Calculated properties

Compound	Space group	Case	Functional	Remark	Result	experiment
bilayer with MgCl2 on top of GeI2	-	-	r2SCAN+rVV10	-	binding energy 8.90 meV/Å²; spacing 3.52 Å; interface dipole -0.0698 eV	-
AlP	P42/mnm	-	GLLB-SC	-	computed band gap 3.2 eV	AlP (F-43m): band gap = 2.5 eV (4 K, excitonic edge of the indirect gap)
orthorhombic CdZnSe2(110) slab	Pmn21	terminated by CdZnSe2 over CdZnSe2, from the bulk band edges	r2SCAN+rVV10	-	surface electron affinity 4.6 eV	-
CrCo5Al4	P4/mmm	-	DFT-r2SCAN	-	magnetisation 0.38 T; spin polarisation at Fermi level 68 %	-
cubic Cd2C	Fm-3m	-	HISS	-	computed band gap 0.0 eV	-
monoclinic Ag2In2SO3	Pm	-	DFT-PBEsol	-	volume 16 Å³/atom	-
tetragonal Ba2NiIrSi2	P-4m2	-	r2SCAN+rVV10	-	reflectance (450 nm) 32 %; reflectance (550 nm) 44 %; reflectance (633 nm) 48 %; reflectance (650 nm) 47 %	-
MoSeS	P-3m1	Se on Mo's site	r2SCAN+rVV10 with HSE06 band edges	further charges may be stable	zero phonon line (electron capture at charge 0) 0.68 eV; relaxation energy (electron capture at charge 0) 0.07 eV; emission peak if radiative (electron capture at charge 0) 0.61 eV; emission width at 300 K (electron capture at charge 0) 0.14 eV	-
tetragonal SrNb5O8	P4/m	-	DFT-r2SCAN	-	energy of formation -2.7 eV/atom	-
tetragonal K2V3O8	P4bm	-	r2SCAN, with HSE06's ε∞	-	static permittivity 8	-
orthorhombic Ni2Si(001) covered by orthorhombic CaAg(111)	-	-	r2SCAN+rVV10	-	work of separation 2.59 J/m²; shortest distance across 2.59 Å; contact potential -1.56 eV	-
orthorhombic Mg4Te3S	Pmn21	vanadium dopant on a Mg site, Wyckoff position 2a (0, 0.83, 0.45)	DFT-HSE06	-	transition level above valence band (+1/0) 1.17 eV; transition level below conduction band (+1/0) 2.17 eV; transition level above valence band (0/-1) 3.20 eV; transition level below conduction band (0/-1) 0.14 eV	-
tetragonal VNiRhGa	I-4m2	-	DFT-r2SCAN	-	states at the Fermi level per eV per atom of its element (V 3d) 0.70; states at the Fermi level per eV per atom of its element (Ni 3d) 0.30; states at the Fermi level per eV per atom of its element (Rh 4d) 0.26; states at the Fermi level per eV per atom of its element (Ga 4s) 0.008; states at the Fermi level per eV per atom of its element (Ga 4p) 0.11	-
orthorhombic Bi2I4O13	P212121	-	HSE06+D3	-	energy of formation -0.5 eV/atom	-
C4H8N2O	P21/c	-	r2SCAN+rVV10	-	shear modulus 7.4 GPa; Young's modulus 19.3 GPa; Poisson ratio 0.30; density 1.44 g/cm³; hydrostatic bulk modulus 14.9 GPa; universal anisotropy index 3.4	-
LaLu0.75Sc0.25O3	Pnma	chemically disordered alloy	DFT-HSE06	-	computed band gap with spin-orbit coupling 5.84 eV; computed least direct gap 6.13 eV; computed gap bowing 0.93 eV; bowing with spin-orbit coupling 1.23 eV	-